Calculated properties

crystal & symmetry & system & theory & remark & result & observed \\
\hline
orthorhombic Ti$_2$SrN$_3$ & Immm & - & DFT-r2SCAN & metallic, and in good metals electrons carry most of the heat & Wiedemann–Franz electronic thermal conductivity at room temperature 16 W/(m K); ratio of bulk modulus to shear modulus 1.68; P-wave velocity V$_P$ 8.00 km/s; v$_t$ 4.61 km/s; average speed of sound 5.12 km/s; T$_{Debye}$ 656 K; lower limit of lattice thermal conductivity 1.8 W/(m K) & - \\
tetragonal InTi$_2$Sb$_3$ & P-4m2 & - & DFT-r2SCAN & metallic, and in good metals electrons carry most of the heat & Wiedemann–Franz electronic thermal conductivity at room temperature 14 W/(m K); ratio of bulk modulus to shear modulus 1.69; P-wave velocity V$_P$ 4.63 km/s; v$_t$ 2.66 km/s; average speed of sound 2.95 km/s; T$_{Debye}$ 314 K; lower limit of lattice thermal conductivity 0.71 W/(m K) & - \\
CuAl2-type NiTa$_2$ & - & - & DFT-r2SCAN & metallic, and in good metals electrons carry most of the heat & Wiedemann–Franz electronic thermal conductivity at room temperature 18 W/(m K); ratio of bulk modulus to shear modulus 2.36; P-wave velocity V$_P$ 4.91 km/s; v$_t$ 2.55 km/s; average speed of sound 2.86 km/s; T$_{Debye}$ 342 K; lower limit of lattice thermal conductivity 0.90 W/(m K) & - \\
tetragonal WV$_2$Si$_2$ & P4/mbm & - & DFT-r2SCAN & metallic, and in good metals electrons carry most of the heat & Wiedemann–Franz electronic thermal conductivity at room temperature 12 W/(m K); ratio of bulk modulus to shear modulus 1.77; P-wave velocity V$_P$ 6.79 km/s; v$_t$ 3.85 km/s; average speed of sound 4.28 km/s; T$_{Debye}$ 538 K; lower limit of lattice thermal conductivity 1.4 W/(m K) & - \\
hexagonal ZnMo$_4$GeC$_2$ & P-6m2 & - & DFT-r2SCAN & metallic, and in good metals electrons carry most of the heat & Wiedemann–Franz electronic thermal conductivity at room temperature 19 W/(m K); ratio of bulk modulus to shear modulus 1.96; P-wave velocity V$_P$ 6.39 km/s; v$_t$ 3.52 km/s; average speed of sound 3.93 km/s; T$_{Debye}$ 494 K; lower limit of lattice thermal conductivity 1.3 W/(m K) & - \\
monoclinic Ni$_3$Fe & C2/m & - & DFT-r2SCAN & metallic, and in good metals electrons carry most of the heat & electronic thermal conductivity at room temperature from the Wiedemann–Franz law (PBEsol) 320 W/(m K); ratio of bulk modulus to shear modulus 2.28; P-wave velocity V$_P$ 6.05 km/s; v$_t$ 3.18 km/s; average speed of sound 3.56 km/s; T$_{Debye}$ 478 K; lower limit of lattice thermal conductivity 1.4 W/(m K) & Ni3Fe (phase not stated): Debye temperature 400 K (calorimetric, approximate value, specific heat) \\
tetragonal Zn$_2$Rh$_4$HfMg & P4/mmm & - & DFT-r2SCAN & metallic, and in good metals electrons carry most of the heat & electronic thermal conductivity at room temperature from the Wiedemann–Franz law (PBEsol) 80 W/(m K); ratio of bulk modulus to shear modulus 2.24; P-wave velocity V$_P$ 5.15 km/s; v$_t$ 2.72 km/s; average speed of sound 3.04 km/s; T$_{Debye}$ 371 K; lower limit of lattice thermal conductivity 0.99 W/(m K) & - \\
tetragonal ZrSiSe & P4/nmm & - & DFT-r2SCAN & metallic, and in good metals electrons carry most of the heat & Wiedemann–Franz electronic thermal conductivity at room temperature 34 W/(m K); ratio of bulk modulus to shear modulus 1.30; P-wave velocity V$_P$ 5.06 km/s; v$_t$ 3.12 km/s; average speed of sound 3.44 km/s; T$_{Debye}$ 385 K; lower limit of lattice thermal conductivity 0.89 W/(m K) & - \\
hexagonal SnCo$_3$Ge$_2$ & P6/mmm & - & DFT-r2SCAN & metallic, and in good metals electrons carry most of the heat & Wiedemann–Franz electronic thermal conductivity at room temperature 82 W/(m K); ratio of bulk modulus to shear modulus 1.69; P-wave velocity V$_P$ 5.95 km/s; v$_t$ 3.42 km/s; average speed of sound 3.80 km/s; T$_{Debye}$ 466 K; lower limit of lattice thermal conductivity 1.2 W/(m K) & - \\
hexagonal Al$_5$Rh$_2$ & P6$_3$/mmc & at T = 300 K & DFT-r2SCAN & metallic, and in good metals electrons carry most of the heat; the lattice part leaves out scattering by electrons, so may be too high & Wiedemann–Franz electronic thermal conductivity at room temperature 32 W/(m K); lattice thermal conductivity κ$_L$ 5.2 W/(m K); κ$_L$ (isotopically pure) 5.2 W/(m K); polycrystalline lattice thermal conductivity (100 nm grain size) 3.5 W/(m K); lattice contribution to the thermal diffusivity 2.2 mm²/s; isochoric heat capacity per unit volume 2.43 MJ/(m³ K); heat-capacity-weighted mean anharmonic linewidth relative to frequency (%) 1.4 & - \\
Ca3Ir4Si4 & I-43m & - & DFT-r2SCAN & metallic, and in good metals electrons carry most of the heat & electron thermal conductivity at room temperature via the Wiedemann–Franz relation (PBEsol including spin–orbit interaction) 5.1 W/(m K); ratio of bulk modulus to shear modulus 2.43; P-wave velocity V$_P$ 5.25 km/s; v$_t$ 2.71 km/s; average speed of sound 3.03 km/s; T$_{Debye}$ 340 K; lower limit of lattice thermal conductivity 0.85 W/(m K) & - \\
tetragonal Sn$_2$Ca$_2$AsP & P4mm & - & r2SCAN+rVV10 & metallic, and in good metals electrons carry most of the heat & electronic thermal conductivity at room temperature from the Wiedemann–Franz law (r2SCAN) 23 W/(m K); ratio of bulk modulus to shear modulus 1.70; P-wave velocity V$_P$ 4.50 km/s; v$_t$ 2.59 km/s; average speed of sound 2.87 km/s; T$_{Debye}$ 289 K; lower limit of lattice thermal conductivity 0.61 W/(m K) & - \\
hexagonal AlHf$_4$C$_2$Te & P-6m2 & - & DFT-r2SCAN & metallic, and in good metals electrons carry most of the heat & Wiedemann–Franz electronic thermal conductivity at room temperature 34 W/(m K); ratio of bulk modulus to shear modulus 1.34; P-wave velocity V$_P$ 5.15 km/s; v$_t$ 3.15 km/s; average speed of sound 3.48 km/s; T$_{Debye}$ 402 K; lower limit of lattice thermal conductivity 0.96 W/(m K) & - \\
bcc Li & - & - & DFT-r2SCAN & metallic, and in good metals electrons carry most of the heat & Wiedemann–Franz electronic thermal conductivity at room temperature 74 W/(m K); ratio of bulk modulus to shear modulus 2.87; P-wave velocity V$_P$ 5.90 km/s; v$_t$ 2.88 km/s; average speed of sound 3.23 km/s; T$_{Debye}$ 349 K; lower limit of lattice thermal conductivity 0.85 W/(m K) & longitudinal speed of sound 5.27 km/s (polycrystal, 295 K, ultrasonic pulse-echo), transverse speed of sound 2820 m/s (β (bcc, A2)), Debye temperature 344 K (low-temperature value) \\
LaMgPdGe2 & I-4m2 & - & DFT-r2SCAN & metallic, and in good metals electrons carry most of the heat & Wiedemann–Franz electronic thermal conductivity at room temperature 36 W/(m K); ratio of bulk modulus to shear modulus 1.66; P-wave velocity V$_P$ 4.90 km/s; v$_t$ 2.83 km/s; average speed of sound 3.15 km/s; T$_{Debye}$ 344 K; lower limit of lattice thermal conductivity 0.79 W/(m K) & - \\
LaPtAl4 & Cmcm & - & DFT-r2SCAN & metallic, and in good metals electrons carry most of the heat & Wiedemann–Franz electronic thermal conductivity at room temperature 28 W/(m K); ratio of bulk modulus to shear modulus 1.55; P-wave velocity V$_P$ 5.20 km/s; v$_t$ 3.06 km/s; average speed of sound 3.40 km/s; T$_{Debye}$ 375 K; lower limit of lattice thermal conductivity 0.87 W/(m K) & - \\